Simulation summary

Calculations on a hydrogen interstitial defect in Bi2TbO4Br [P4/mmm, no. 123] (at the chemical potential limit most favorable to the defect) with r2SCAN with HSE06 band edges yield a formation energy at the VBM for charge state +1 of -0.87 eV, a formation energy at the VBM for charge state 0 of 1.39 eV and a formation energy at the VBM for charge state -1 of 4.17 eV. Calculations on gold tin antimonide (AuSn2Sb2) [Pbam, no. 55] with r2SCAN+rVV10 yield a number of electrons in occupied 5s states per Sb atom of 1.8, a barycentre of the filled part of the Sb 5s band referenced to the Fermi energy of -9.11 eV, a number of electrons in occupied 5p states per Sb atom of 3.3 and a barycentre of the filled part of the Sb 5p band referenced to the Fermi energy of -3.15 eV. Calculations on Rh2SrSiGe [Cm, no. 8] with SCAN yield an electronic density of states near the Fermi level (within about 0.4 eV) of 0.306 states/eV per atom. Calculations on YIn2SnSe4 [P2/m] with r2SCAN+rVV10 yield an ε_2^inter(3 eV) of 13 and an ε_2^inter(5 eV) of 10. Calculations on La12Co5Al intermetallic [C2/m, no. 12] with r2SCAN meta-GGA yield a V/N of 27.8 Å3/atom. Calculations on Lu2Ni2Al intermetallic [Immm, no. 71] with SevenNet-l3i5 (machine-learned potential) yield a lowest zone-center optical phonon frequency (negative if imaginary) of 86.90 cm^-1. Calculations on indium chromium plutonium oxide (In2CrPuO8) [Cmmm, no. 65] with r2SCAN+U yield a ΔE_hull of 127 meV atom⁻¹ and a density ρ of 7.33 g/cc. With r2SCAN+rVV10, we obtain for C10H14Cl4CoN4 [C2/c, no. 15] a main component V_zz of the EFG tensor at Co of 2.54 ×10²¹ V/m², a quadrupole asymmetry parameter for cobalt of 0.71, a modulus of the cobalt nuclear quadrupole coupling e²Qq/h of 25.8 MHz and a max. NQR freq. (Co) of 5.24 MHz. Calculations on cesium rhenium oxide (Cs4ReO5) [I4, no. 79] with r2SCAN+rVV10 shifted to the HSE06 gap yield a refractive index at 589 nm (E ⊥ c) of 2.51 and a n_c(589 nm) of 1.97. With optB88-vdW, we obtain for Si4GeC3 [P-43m, no. 215] (biaxially strained by -0.8% in the (001) plane) a lowest zone-center optical phonon frequency (negative if imaginary) of 216.4 cm^-1. In experiments on unstrained GeO2 (rutile, P42/mnm), the band gap is 4.68 eV (10 K, optical absorption). With HSE06 hybrid DFT, we obtain for alpha-PbO2-type GeO2 [Pbcn, no. 60] ([010], [100] shear strain component = +3%) a calculated lowest direct band-gap energy E_dir of 4.011 eV. Calculations on PdAgAu2 intermetallic [Fm-3m, no. 225] with r2SCAN meta-GGA yield a V/N of 16.9 Å3/atom. Calculations on cobalt nickel silicide (CoNi2Si6) [P-3m1, no. 164] with r2SCAN meta-GGA yield a density ρ of 5.01 g/cc, an energy relative to competing phases of 6 meV atom⁻¹, a cohesive energy (E_coh) of 5.08 eV/atom and a Fermi-level density of states of 0.12 per eV per atom. With r2SCAN meta-GGA, we obtain for calcium scandium aluminum oxide (CaSc2AlO) [P4/mmm, no. 123] a real permittivity ε′ at 633 nm of 0.09 and an imaginary permittivity ε″ at 633 nm of 27. With r2SCAN meta-GGA, we obtain for MgIr3 intermetallic [Cmmm, no. 65] a ratio of absorption cross-section to particle volume for a small sphere suspended in water at wavelengths of 400 to 700 nm of 12 μm²/μm³ and a ratio of absorption cross-section to particle volume for a small sphere suspended in water at wavelengths of 700 to 1350 nm of 2.5 μm²/μm³. With r2SCAN meta-GGA, we obtain for Cu2Ga2Sn [P-3m1] (on the lattice of Rh2Ga2Sn) an electronic density of states near the Fermi level (within about 0.2 eV) of 0.323 states/eV per atom. With r2SCAN meta-GGA, we obtain for the 155Gd Mössbauer spectrum of GdMgCuAs2 [P3m1] a gadolinium isomer shift δ_IS (rel. to source in SmPd3 matrix) of 0.58 mm/s, a quadrupole coupling eQV_zz at the Gd site of 0.40 mm/s, a main component V_zz of the EFG tensor at Gd of 0.91 ×10²¹ V/m² and a quadrupole asymmetry parameter for gadolinium of 0.09. With r2SCAN meta-GGA, we obtain for SrMg3Ga2 intermetallic [C2/m, no. 12] a density ρ of 3.45 g/cc, an energy relative to competing phases of 15 meV atom⁻¹, a cohesive energy (E_coh) of 2.41 eV/atom and a Fermi-level density of states of 0.34 per eV per atom. With strained cells' levels (r2SCAN, without spin-orbit coupling), we obtain for cadmium arsenide (CdAs2) [P41212, no. 92] (temperature: 300, bands: hse06, carriers: holes, doping: 19) a valence-band deformation potential of 0.9 eV. With SCAN, we obtain for CrPt2In intermetallic [P4/mmm, no. 123] a maximum local spin moment of 3.706 μ_B. With r2SCAN meta-GGA, we obtain for V4CP2 [P-62m, no. 189] a mean atoms-in-molecules (AIM) basin volume for V of 9.2 Å³, a mean atoms-in-molecules (AIM) basin volume for C of 11.1 Å³ and a mean atoms-in-molecules (AIM) basin volume for P of 16.9 Å³. With r2SCAN+rVV10, we obtain for C11H8IN3O2 [P-1, no. 2] an electron DOS effective mass of 7.2 mₑ, a 300 K effective density of conduction-band states N_C of 4.8e+20 cm^-3, an energy of the next conduction band above the lowest one of 0.02 eV, a m*_DOS,h of 20 mₑ, an effective density of states at the valence band edge at 300 K of 2.2e+21 cm^-3 and an energy separation ΔE to the next valence band of 0.09 eV. Calculations on Zr3Sn intermetallic [Cmcm, no. 63] (using the Ti3Sn cell parameters) with optPBE-vdW yield an electronic density of states near the Fermi level (within about 0.2 eV) of 0.614 states/eV per atom. With HSE06 hybrid DFT, we obtain for Sr5CaAl2O8F2 [Fmm2] a calculated bandgap energy of 6.00 eV. With PET-MAD-S 1.6 (machine-learned potential), we obtain for Cu2SnTe3 [Cmc21] a lowest zone-center optical phonon frequency (negative if imaginary) of 35.34 cm^-1. With r2SCAN meta-GGA, we obtain for amorphous Hf–Lu–O (20.1 at.% Hf, 15.8 at.% Lu and 64 at.% O) (remark: a learned potential made the glass) a static dielectric constant of 17.538. Calculations on a zinc monovacancy in zinc phosphide (Zn7P10) [Fdd2, no. 43] (16b site (0.11, 0.29, 0.67)) with r2SCAN with HSE06 band edges (remark: further charges may be stable) yield a spectral width of the emission at T = 300 K (e⁻ capture, initial q = -1) of 0.34 eV. With r2SCAN+U, we obtain for calcium hafnium tungsten oxide (Ca2HfWO6) [P21/c, no. 14] a main component V_zz of the EFG tensor at Ca of -2.22 ×10²¹ V/m², a quadrupole asymmetry parameter for calcium of 0.26, a modulus of the calcium nuclear quadrupole coupling e²Qq/h of 2.19 MHz, a max. NQR freq. (Ca) of 0.466 MHz, a main component V_zz of the EFG tensor at Hf of -13.0 ×10²¹ V/m² and a quadrupole asymmetry parameter for hafnium of 0.56. Calculations on Al3Ga2P3As2 [R3m, no. 160] (biaxially strained by -1% in the (0001) plane) with MACE-MPA-0 (machine-learned potential) yield a strain energy of 2.469 meV atom⁻¹ and an avg. in-plane stress (+ = tension) of -1.829 GPa. Calculations on HfNb3P6O24 [R3, no. 146] with r2SCAN meta-GGA yield an electron DOS effective mass of 5.9 mₑ, a 300 K effective density of conduction-band states N_C of 3.6e+20 cm^-3, an energy separation to the next conduction band of the same spin of 0.02 eV, an energy of the opposite-spin conduction band minimum above the CBM of 0.15 eV, a m_h* of 10 mₑ and a m*_DOS,h of 7.6 mₑ. With HSE06 hybrid DFT, we obtain for plutonium zirconium fluoride (PuZrF6) [Fm-3m, no. 225] a calculated bandgap energy of 0.66 eV. With r2SCAN+U, we obtain for barium iron oxide (Ba8Fe8O21) [P1, no. 1] a ΔE_hull of 22 meV atom⁻¹ and a density ρ of 5.87 g/cc.